DFT results

Q: What does PBEsol give for alpha′-InAg₃ (at 5 gigapascals)?
A: The lowest optical phonon frequency at Γ (imaginary shown as negative) is 109.8 cm^-1, the linear CTE α_avg (300 K) is 15.11 ppm/°C, the Grüneisen constant γ at room temperature is 2.502, the isobaric heat capacity at room temperature is 101.28 J/(mol K) and the entropy at 298.15 K is 168.08 J/(mol K).
Measurements on InAg3 (alloy, P63/mmc) at ambient pressure find a linear thermal expansion coefficient of 18.63 10⁻⁶/K (343 to 523 K, thermomechanical analysis).

Task: estimate the PBE result for antifluorite Rb₂Te (Fm-3m).
Answer: lowest optical phonon frequency at Γ (imaginary shown as negative) 68.80 cm^-1, linear CTE α_avg (300 K) 30.63 ppm/°C, Grüneisen constant γ at room temperature 1.355, isobaric heat capacity at room temperature 77.01 J/(mol K) and entropy at 298.15 K 170.37 J/(mol K)

Task: estimate the PET-MAD, harmonic, at constant volume, on a structure that the potential relaxed and DFT didn't result for InCdAcO₄ (Pnma).
Answer: harmonic heat capacity at 298 K by a learned potential 150.5 J/(mol K)

Task: estimate the PBEsol result for rhombohedral Al₄C₃ (R-3m) (at 10 gigapascals).
Answer: lowest optical phonon frequency at Γ (imaginary shown as negative) 166.0 cm^-1, linear CTE α_avg (300 K) 4.263 ppm/°C, linear thermal expansion coefficient perpendicular to the c axis at room temperature 3.798 ppm/°C, linear expansion coefficient α_∥c at room temperature 5.193 ppm/°C, Grüneisen constant γ at room temperature 1.073 and isobaric heat capacity at room temperature 111.44 J/(mol K)
Experiment gives Al4C3 (R-3m) at ambient pressure a heat capacity of 116.8 J/(mol K) (powder, 298.15 K, adiabatic calorimetry).

Q: What does PBEsol, harmonic give for CdPbS₂ (R-3m)?
A: The ratio of upper to lower edge frequency of the lowest phonon band gap (PBEsol, 1 if no gap) is 1, the E_ZPE from PBEsol phonons is 23.6 meV atom⁻¹ and the vibrational entropy at 298 K (PBEsol) is 166.0 J/(mol K).

Task: estimate the PET-OMAD-S (machine-learned potential) result for alpha-Ta₂C (P-3m1) (at 9 gigapascals).
Answer: entropy at 298.15 K 71.01 J/(mol K)
Experimentally, Ta2C (hexagonal, P-3m1) at ambient pressure has a standard entropy of 83.7 J/(mol K) (298 K).

Q: What does PBEsol give for Au (Fm-3m)?
A: The linear CTE α_avg (300 K) is 14.25 ppm/°C, the Grüneisen constant γ at room temperature is 3.151, the isobaric heat capacity at room temperature is 25.69 J/(mol K) and the entropy at 298.15 K is 47.74 J/(mol K).
In experiments on Au (Fm-3m), the linear thermal expansion coefficient is 14.2 10⁻⁶/K (298 K, CRC Handbook value), the Grüneisen parameter is 2.9 (fcc, from thermal expansion, bulk modulus and heat capacity), the heat capacity is 25.4 J/(mol K) (bulk) and the standard entropy is 47.4 J/(mol K) (298.15 K, evaluated compilation).

Q: What does PBEsol, harmonic give for Al₂BeO₄ (R32)?
A: The ratio of upper to lower edge frequency of the lowest phonon band gap (PBEsol, 1 if no gap) is 1.1, the E_ZPE from PBEsol phonons is 95.9 meV atom⁻¹, the vibrational entropy at 298 K (PBEsol) is 98.7 J/(mol K) and the harmonic lattice specific heat at 298 K computed with the PBEsol functional is 108.5 J/(mol K).
In the lab, Al2BeO4 (chrysoberyl, Pnma) shows a standard entropy of 66.3 J/(mol K) (298.15 K) and a heat capacity of 105.38 J/(mol K) (298 K).

Q: What does PBEsol+DMFT at 600 K with a fixed double counting, paramagnetic give for delta-TiH2 (Fm-3m) (double counting: fixed, kelvin: 600)?
A: The DMFT gap in the paramagnetic phase is 0.0 eV, the mass enhancement m*/m from DFT+DMFT is 1.2, the Sommerfeld coefficient γ per formula unit from DMFT is 6.3 mJ/(mol K²), the maximum persistent local moment μ_loc (one Cartesian component, paramagnetic DMFT) is 0.2 Bohr magnetons and the maximum DMFT instantaneous local moment √⟨m_z²⟩ is 1.65 Bohr magnetons.
In the lab, TiH2 (Fm-3m) shows a band gap of 0 eV (metallic, no gap). In the lab, TiH2 (phase not stated) shows a Sommerfeld coefficient of 4.5 mJ/(mol K²).

Task: estimate the PBEsol with the coupling to phonons result for Mo₂C (P-31m).
Answer: linear specific heat coefficient 8.46 mJ/(mol K²)
Experiment gives Mo2C (alpha-Mo2C, orthorhombic, Pbcn) a Sommerfeld coefficient of 6.81 mJ/(mol K²) (polycrystal, nominal composition Mo0.65C0.35, calorimetry).

Q: What does PBEsol, harmonic give for Au₂Pt (I4/mmm) (element: Au)?
A: The ratio of upper to lower edge frequency of the lowest phonon band gap (PBEsol, 1 if no gap) is 1, the E_ZPE from PBEsol phonons is 19.4 meV atom⁻¹, the vibrational entropy at 298 K (PBEsol) is 132.6 J/(mol K), the normalized first moment of the Au partial phonon DOS (PBEsol) is 103 cm^-1, the mean force constant of Au (PBEsol) is 139 N/m and the single-axis r.m.s. vibration amplitude of gold at 0 K calculated with the PBEsol functional is 0.0314 Å.

Task: estimate the a learned potential, quasi-harmonic to first order, at constant pressure, on a structure that the potential relaxed and DFT didn't result for La5Ru3Al2 (I213).
Answer: heat capacity at constant pressure at 300 K by a learned potential 242 J/(mol K)